DFT results

CaZrO3 (space group R3c) by r²SCAN => high-frequency dielectric constant 4.14, lowest Γ-point optical vibrational wavenumber 179 cm^-1, highest Γ-point phonon frequency including LO–TO splitting 769 cm^-1
TlBiTe2 (space group R-3m) by r²SCAN => high-frequency dielectric constant 23.08
fergusonite lutetium niobate (space group C2/c, no. 15) by HSE => high-frequency dielectric constant 4.31, lowest Γ-point optical vibrational wavenumber 111 cm^-1, highest Γ-point phonon frequency including LO–TO splitting 862 cm^-1
ThGeSiN4 (space group I-4) by r²SCAN => high-frequency dielectric constant 5.73, lowest Γ-point optical vibrational wavenumber 137 cm^-1, highest Γ-point phonon frequency including LO–TO splitting 952 cm^-1, mean infrared-active phonon frequency 189 cm^-1
Rb2BiSbTe4 (space group P2/m, no. 10) by r²SCAN => high-frequency dielectric constant 10.69
NaCdP (space group P63/mmc) by r²SCAN => high-frequency dielectric constant 9.85
NaAcS2 (space group P3m1, no. 156) by r²SCAN => high-frequency dielectric constant 4.39, minimum optical vibrational frequency 13 cm^-1, highest Γ-point phonon frequency including LO–TO splitting 281 cm^-1, frequency of Na vibrating in phase with its periodic images 125 cm^-1
sodium yttrium sulfide (NaYS2) (space group R-3m, no. 166) by r²SCAN => high-frequency dielectric constant 4.74, minimum optical vibrational frequency 128 cm^-1, highest Γ-point phonon frequency including LO–TO splitting 333 cm^-1, frequency of Na vibrating in phase with its periodic images 154 cm^-1
FeAs2P2 (space group C2221, no. 20) by r²SCAN => high-frequency dielectric constant 22.35, minimum optical vibrational frequency 112 cm^-1, highest Γ-point phonon frequency including LO–TO splitting 445 cm^-1, mean Born effective charge Z* of iron -6.27 e, largest principal refractive index 4.91
lithium tetrachloroaluminate (LiAlCl4) (space group I-4, no. 82) by r²SCAN => high-frequency dielectric constant 2.46
monoclinic nickel diphosphide by r²SCAN => high-frequency dielectric constant 21.81, minimum optical vibrational frequency 120 cm^-1, highest Γ-point phonon frequency including LO–TO splitting 470 cm^-1, largest principal refractive index 5.30, mean Born effective charge Z* of nickel -2.04 e
monocalcium aluminate-II by HSE => high-frequency dielectric constant 2.71, lowest Γ-point optical vibrational wavenumber 68 cm^-1, highest Γ-point phonon frequency including LO–TO splitting 937 cm^-1, 1/ε_∞ − 1/ε_0 0.272
RbCl5 (space group P63/mmc, no. 194) by r²SCAN => high-frequency dielectric constant 3.98
lithium molybdate (Li2MoO4) (space group Pmn21, no. 31) by r²SCAN => high-frequency dielectric constant 2.83
LaTaO4 (space group Cmc21) by r²SCAN => high-frequency dielectric constant 4.71; vs experimental value: LaTaO4 (monoclinic P21/c): electronic permittivity = 4.63 (ceramic, 300 K, infrared reflectivity fit)
sodium germanate (Na2GeO3) (space group Cmc21, no. 36) by r²SCAN => high-frequency dielectric constant 2.57, minimum optical vibrational frequency 136 cm^-1, highest Γ-point phonon frequency including LO–TO splitting 867 cm^-1, 1/ε_∞ − 1/ε_0 0.213
lithium sodium sulfate (NaLiSO4) (space group P1, no. 1) by r²SCAN => high-frequency dielectric constant 2.21, minimum optical vibrational frequency 68 cm^-1, highest Γ-point phonon frequency including LO–TO splitting 1225 cm^-1, 1/ε_∞ − 1/ε_0 0.308
CsCuCd2Te3 (space group Ama2, no. 40) by r²SCAN => high-frequency dielectric constant 7.81
LaTe2O5Cl (space group P-1) by r²SCAN => high-frequency dielectric constant 4.22
Ra2LaI2Br5 (space group P21/m) by r²SCAN => high-frequency dielectric constant 3.88
V4MoO13 (space group P1, no. 1) by r²SCAN => high-frequency dielectric constant 5.16, minimum optical vibrational frequency 56 cm^-1, highest Γ-point phonon frequency including LO–TO splitting 1090 cm^-1, largest principal refractive index 2.43, largest principal value of Z*(V) 8.70 e
KSc2F7 (space group Cmmm) by r²SCAN => high-frequency dielectric constant 2.29, lowest Γ-point optical vibrational wavenumber 84 cm^-1, highest Γ-point phonon frequency including LO–TO splitting 651 cm^-1, mean infrared-active phonon frequency 134 cm^-1
FrV3O6(TeO3)2 (space group P63, no. 173) by r²SCAN => high-frequency dielectric constant 4.58, lowest Γ-point optical vibrational wavenumber 44 cm^-1, highest Γ-point phonon frequency including LO–TO splitting 963 cm^-1, mean infrared-active phonon frequency 149 cm^-1